DFT results

[hybrid DFT (HSE06)] tetragonal HfTiMoCu (space group P4mm): mean atomic volume = 16.5 A^3/atom
[DFT (PBEsol)] tetragonal Ti2MnIn (space group P4/mmm): mean atomic volume = 15.6 A^3/atom
[PET-MAD-S 1.6 (machine-learned potential)] Sn2Sb2Te3S2 (space group Cm), -4.5% biaxial strain in the (100) plane: mean atomic volume = 29.7 A^3/atom
[DFT (r2SCAN)] trigonal Si5C (space group P3m1), -0.8% biaxial strain parallel to (0001): mean atomic volume = 16.6 A^3/atom
[HSE06+D3(BJ)] triclinic VMoS3Se (space group P1): mean atomic volume = 16.5 A^3/atom
[MACE-MPA-0+D3(BJ) (machine-learned potential)] tetragonal Ba4Bi2S (space group I4/mmm): mean atomic volume = 44.0 A^3/atom
[hybrid DFT (HSE06)] orthorhombic ordered Ba0.5Sr0.5Al2Se2Te2 (space group C222): mean atomic volume = 31.8 A^3/atom
[DFT (r2SCAN)] orthorhombic Ca7Ge3N2 (space group Cmmm): mean atomic volume = 22.2 A^3/atom
[DFT (r2SCAN)] monoclinic BiIr4S8 (space group C2/m): mean atomic volume = 18.2 A^3/atom
[DFT (r2SCAN)] BeZnSi2P4 (space group I-4): mean atomic volume = 17.8 A^3/atom
[DFT (r2SCAN)] monoclinic Sr3Cu3Si (space group C2/m): mean atomic volume = 25.6 A^3/atom
[DFT (PBEsol)] TiHf2TaSi4 (space group Pmmm), -0.75% uniaxial strain along [100]: mean atomic volume = 15.8 A^3/atom
[rVV10] rhombohedral SrMgNiGa (space group R3m): mean atomic volume = 23.7 A^3/atom
[DFT (r2SCAN)] orthorhombic LiAg3O2 (space group Ibam): mean atomic volume = 14.0 A^3/atom [experiment: volume = 14.10 Å³/atom (diffraction)]
[r2SCAN+D4] tetragonal GaAl4N2P3 (space group I-4m2): mean atomic volume = 15.6 A^3/atom
[r2SCAN+U] trigonal BaMnFe4O8 (space group P-31m): mean atomic volume = 13.0 A^3/atom